When tetragonal pentatantalum trisilicide is calculated with DFT (r2SCAN) (remark: without LO-TO splitting), the highest optical phonon frequency at Γ is 490 cm^-1. When BaCu2(TeO3)2Cl2 [P21, no. 4] is calculated with DFT (r2SCAN) (remark: without LO-TO splitting), the highest optical phonon frequency at Γ is 743 cm^-1. When Cu5Ag4 [I4/m, no. 87] is calculated with SevenNet-l3i5 (machine-learned potential) (remark: without LO-TO splitting), the highest optical phonon frequency at Γ is 201 cm^-1. As measured, CdGeAs2 (I-42d) has a highest zone-centre phonon of 274 cm⁻¹ (at room temperature, by Raman scattering, on a slice of an ingot). When cadmium germanium arsenide [P-4m2, no. 115] is calculated with DFT-PBEsol (remark: without LO-TO splitting), the highest optical phonon frequency at Γ is 263 cm^-1. We ran DFT-PBEsol on Cu6SnWSe4S4 [Imm2, no. 44] (remark: without LO-TO splitting) and found that its highest optical phonon frequency at Γ is 424 cm^-1. We ran r²SCAN+rVV10 on Sn2Te5 [C2/m, no. 12] (remark: without LO-TO splitting) and found that its highest optical phonon frequency at Γ is 173 cm^-1. We ran r²SCAN+D3(BJ) on AsSeCl [P3m1, no. 156] (1 GPa) (remark: without LO-TO splitting) and found that its highest optical phonon frequency at Γ is 284 cm^-1. When BaAg6F12 [R-3m, no. 166] is calculated with PBEsol+U (remark: has imaginary modes; without LO-TO splitting), the highest optical phonon frequency at Γ is 435 cm^-1. We ran hybrid DFT (HSE06) on Ag2GeCdCl6 [R3, no. 146] (remark: without LO-TO splitting) and found that its highest optical phonon frequency at Γ is 249 cm^-1. We ran DFT (r2SCAN) on X2-erbium monosilicate [C2/c, no. 15] (remark: without LO-TO splitting) and found that its highest optical phonon frequency at Γ is 1003 cm^-1. We ran DFT (r2SCAN) on Ba4SrO5 [I4/m] (remark: without LO-TO splitting) and found that its highest optical phonon frequency at Γ is 309 cm^-1. When Ca3SnF2 [Cmcm, no. 63] is calculated with PBE0 (remark: without LO-TO splitting), the highest optical phonon frequency at Γ is 401 cm^-1. We ran DFT (LDA) on Sb4Te4SeS [P2/m, no. 10] (remark: without LO-TO splitting) and found that its highest optical phonon frequency at Γ is 183 cm^-1. When YIrZn [Cmcm, no. 63] is calculated with PET-OMAD-S (machine-learned potential) (remark: without LO-TO splitting), the highest optical phonon frequency at Γ is 209 cm^-1. We ran DFT (r2SCAN) on Lu(SeO3)Cl [Pnma, no. 62] (remark: without LO-TO splitting) and found that its highest optical phonon frequency at Γ is 878 cm^-1. We ran PET-MAD-S 1.6 (machine-learned potential) on SrPbW2S8 [I-4, no. 82] (remark: without LO-TO splitting) and found that its highest optical phonon frequency at Γ is 474 cm^-1.